Computed values

Formula	Symmetry	Case	Theory	Result	measured
SrYAgTe3	Pnma, no. 62	-	r2SCAN+rVV10	Y rms displacement from equilibrium along a, ⟨u_a²⟩^(1/2), at 298 K 0.107 Å; rms displacement of Y along the b axis at 298 K 0.096 Å; root mean square atomic displacement (Y, ∥ c, 298 K) 0.109 Å; Te rms displacement from equilibrium along a, ⟨u_a²⟩^(1/2), at 298 K 0.108 Å; rms displacement of Te along the b axis at 298 K 0.100 Å; root mean square atomic displacement (Te, ∥ c, 298 K) 0.115 Å	-
pyrite-type PdSe2	-	external pressure of 4 GPa	DFT (PBEsol)	calculated VBM–CBM gap 0.00 eV	PdSe2 (layered pentagonal, Pbca) at ambient pressure: band gap = 0.49 eV (300 K, photoconductor spectral response)